Simulation summary

When FePt6Al (P4/mmm) is calculated with r2SCAN meta-GGA, the log moment slope with log volume is 0.27 and the hydrostatic bulk modulus is 249 GPa.

We ran a hybrid's calculation of manganese's light (HSE06 ΔSCF on r²SCAN+U's structure, scaled to measurement) on ZnBeSe2 (I-42d) and found that its energy of Mn²⁺'s emission is 2.09 eV.

We ran r²SCAN+rVV10 on YCoGaTe5 (P-1) and found that its density is 5.90 g/cm³, its energy above competing phases is 95 meV/atom, its cohesive energy is 3.73 eV/atom and its states at Fermi level is 0.30 per eV per atom.

We ran BEEF-vdW on CdPbTeO6 (P312) and found that its energy of formation is -1.00 eV/atom.